Q: What does r2SCAN+rVV10 give for the strontium chromium niobium oxide Sr₂CrNbO₆ (I4/m)?
A: The maximum local magnetic moment is 2.30 μB, the saturation magnetisation μ_0M_s is 0.00 T and the energy by which FM order is favored over the best competing order is -39 meV per magnetic atom.

Task: estimate the r2SCAN result for HfTaNb2C4 (I-4m2).
Answer: elastic stiffness coefficient c33 676.0 GPa, elastic stiffness coefficient c44 191.7 GPa, Poisson's ratio νH in the Hill approximation 0.205, longitudinal wave speed cL in a polycrystal 7.472 km/s, S-wave velocity of the polycrystalline material 4.553 km/s and Debye temperature from elastic wave velocities 663.7 K

Task: estimate the r2SCAN result for the calcium magnesium phosphide Ca₂MgP₂ (Cmc2₁).
Answer: formation energy from the elements -1.25 eV atom⁻¹

Q: What does PBEsol give for a neutral vacant Mg site (Va_{Mg}) in magnesium manganese boride Mg₂MnB₆ (C2/m) (supercell of 27 atoms) (remark: doubtful)?
A: The net μ_spin per cell is 6.632 μB.

Task: estimate the PBE result for the (100) surface of HInO2 (Pmn21) (6.6 Å film).
Answer: CBM depth below vacuum 4.88 eV

Q: What does r2SCAN+U give for Fr₉Mn₂O₂F₉ (I4/mmm)?
A: The maximum local magnetic moment is 4.20 μB, the saturation magnetisation μ_0M_s is 0.00 T and the energy by which FM order is favored over the best competing order is -23 meV per magnetic atom.

Task: estimate the PBE result for the silver barium holmium telluride AgBaHoTe₃ (Cmcm).
Answer: mean atomic volume 32.7 Å^3/atom

Task: estimate the r2SCAN result for the thallium chromium chloride Tl₂CrCl₄ (I4/mmm).
Answer: formation energy from the elements -1.30 eV atom⁻¹

Q: What does PBEsol give for Ag2ReO4 (P3m1)?
A: The calculated density is 6.01 g/cm^3.

Q: What does PBE give for the sodium lanthanum iron oxide NaLa₂FeO₆ (P2₁/c)?
A: The calculated density is 5.84 g/cm^3, the energy relative to competing phases is -33 meV per atom and the E_coh is 5.74 eV atom⁻¹.

Task: estimate the PBEsol result for a thin (110)-oriented layer of Fe-Pt compound FePt (approximately 8 Å thick, with Co on the outermost Fe sites).
Answer: work function Φ 5.09 eV

Task: estimate the optB88-vdW result for MoSSe (P-6m2) (-1% uniaxial strain along [11-20]).
Answer: calculated band gap Eg 0.76 eV
Experimentally, MoSSe (P3m1) has an optical gap of 1.68 eV (film, 1 layer, photoluminescence).

Q: What does PBE0 give for ScBi2FeO6 (R3) (+1% biaxial strain in the (0001) plane)?
A: The maximum site-projected spin moment is 4.198 μB.

Task: estimate the r2SCAN result for SrSiOS₂ (P2₁/c).
Answer: calculated density 2.72 g/cm^3, energy relative to competing phases 31 meV per atom and E_coh 5.19 eV atom⁻¹

Task: estimate the r2SCAN+rVV10 result for delafossite AgFeO₂ (R3̄m).
Answer: calculated lowest direct bandgap 0.93 eV
In experiments on it, the optical gap is 1.82 eV (3-layer polytype, powder, diffuse reflectance).

Task: estimate the r2SCAN+rVV10 result for the rubidium bismuth zirconium selenide Rb₂Bi₂ZrSe₆ (P3̄1m).
Answer: calculated density 5.42 g/cm^3, energy relative to competing phases 4 meV per atom and E_coh 3.72 eV atom⁻¹

Task: estimate the r2SCAN result for Rb₃Lu₂(AsO₄)₃ (Ia3̄d).
Answer: calculated lowest direct bandgap 3.82 eV

Q: What does r2SCAN linear response, mean field give for the sodium iron arsenide NaFe₄As₄ (P4mm) (transition: Néel)?
A: The mean-field Néel temperature T_N from linear-response theory is 1528 K.

Q: What does r2SCAN give for NaBaCaNbO₅ (P4/nmm)?
A: The calculated density is 4.77 g/cm^3 and the E_coh is 5.77 eV atom⁻¹.

Task: estimate the HSE06 result for the thallium calcium oxide Tl₄Ca₃O₉ (C2/m).
Answer: calculated band gap Eg 1.69 eV

Task: estimate the r2SCAN+U result for the strontium iron chromium oxide Sr₂Fe₄Cr₂O₁₁ (C2).
Answer: calculated density 4.45 g/cm^3 and energy relative to competing phases 31 meV per atom

Q: What does r2SCAN give for NaSbSe₂ (P1̄)?
A: The mean atomic volume is 26.5 Å^3/atom.

Task: estimate the r2SCAN result for the Lu-Ru compound LuRu₂ (Fd3̄m).
Answer: mean atomic volume 17.0 Å^3/atom

Task: estimate the r2SCAN result for the neodymium iron silicide NdFeSi (P4/nmm).
Answer: calculated density 6.43 g/cm^3, energy relative to competing phases 65 meV per atom and N(EF) 0.67 per eV per atom